Computed values

Compound, Symmetry, System, experiment, Functional, Remark, Result
Cd₃BeTe₄, P4̄3m, Te_{Cd} defect, -, r2SCAN+rVV10 with HSE06 band edges, further charges may be stable, N_unpaired (q = +2) 0.00; N_unpaired (q = +1) 1; N_unpaired (q = 0) 0.00; N_unpaired (q = -2) 0.00
InGaSn6, P4/mmm, -, -, r2SCAN meta-GGA, -, average net Bader charge per In atom 0.15 e; average net Bader charge per Ga atom -0.03 e; average net Bader charge per Sn atom -0.02 e
ferric arsenate, Imma, -, "FeAsO4 (P21/c): ordered moment 4.01 μB (for Fe, 4.2 K, time-of-flight neutron powder diffraction)", HSE06 hybrid DFT, -, max. abs. magnetic moment per Fe atom (within atomic spheres) 4.08 μ_B
ordered Ba₀.₅Sr₀.₅HfO₃, Pmn2₁, -, -, r2SCAN meta-GGA, -, computed bandgap energy 4.49 eV
Sr₄N₂S, Cmcm, -, -, r2SCAN meta-GGA, -, mean on-site force constant Φii of Sr 96 N/m; mean on-site force constant Φii of N 80 N/m; mean on-site force constant Φii of S 74 N/m
Pt₂AgIn, P4/mmm, -, -, r2SCAN meta-GGA, -, shear modulus 57.9 GPa; modulus of elasticity 156 GPa; lateral contraction ratio ν 0.35; D_calc 15.3 g/cc; inverse volume compressibility 173 GPa; universal elastic anisotropy index 0.50
TlCrI₄, C2/c, -, -, r2SCAN+U+rVV10, -, number of electrons in occupied 6s states per Tl atom 2.0; Tl 6s-band center vs. VBM (occupied states) -4.33 eV; number of electrons in occupied 6p states per Tl atom 0.9; number of electrons in occupied 3d states per Cr atom 4.7; Cr 3d-band center vs. VBM (occupied states) -2.59 eV; number of electrons in occupied 5p states per I atom 5.3
LaAuSn(0001) surface, P6₃mc, "Au-terminated, with Sn beneath", -, r2SCAN meta-GGA, -, workfunction 4.85 eV
K₂Fe₂Cl₇, C2/m, -, -, r2SCAN+U+rVV10 shifted to the HSE06 gap, -, refractive index at 589 nm in a direction 9° from the a axis 0.00; refractive index n along [010] at λ = 589 nm 1.72; refractive index at 589 nm for light polarized nearly perpendicular to the ab plane 1.73
Hf3ZrS8, R-3m, Al on Hf's site, -, r2SCAN+rVV10 with HSE06 band edges, further charges may be stable, ε(-/+) − Ev 0.20 eV; Ec − ε(-/+) 1.50 eV
C₁₅H₁₄Cl₂, P1̄, -, -, r2SCAN+rVV10, -, average net Bader charge per C atom -0.01 e; average net Bader charge per H atom 0.05 e; average net Bader charge per Cl atom -0.27 e
Zr₃SiO, Cmcm, -, -, r2SCAN meta-GGA, -, density of states within about 0.2 eV of the Fermi energy 0.322 states/eV per atom
Rb₂LiVCl₆, C2/m, -, -, r2SCAN+U and HSE06, -, strongest IR peak position 248 cm^-1; intensity of the strongest IR band 562 km/mol; infrared intensity sum 2168 km/mol; maximum polar LO phonon wavenumber 359 cm^-1
SrMgAu4Al2, R-3m, -, -, r2SCAN meta-GGA, -, width of the energy range where the principal components of Re ε differ in sign 0.00 eV; average interband ε₂ between 800 and 2500 nm 45
Ba₃Ti₃O₈, P1̄, -, -, r2SCAN+U shifted to the HSE06 gap, -, "refractive index at 589 nm in a direction 50° from the a axis 1.92; n (λ = 589 nm, E at 35° to b) 2.15; n(589 nm) at 33° from c 3.05"
MnPt₅Cu₂, I4/mmm, -, -, r2SCAN with spin–orbit coupling, -, MAE density 5.16 MJ/m³; magnetocrystalline anisotropy (MCA) 3.7 meV per magnetic atom; magnetocrystalline anisotropy field μ₀H_A 23 T; κ (magnetic hardness) 4.61; theoretical limit of the magnetic energy product (BH)_max 61 kJ/m³; magnetic polarization J (spin only) 0.55 T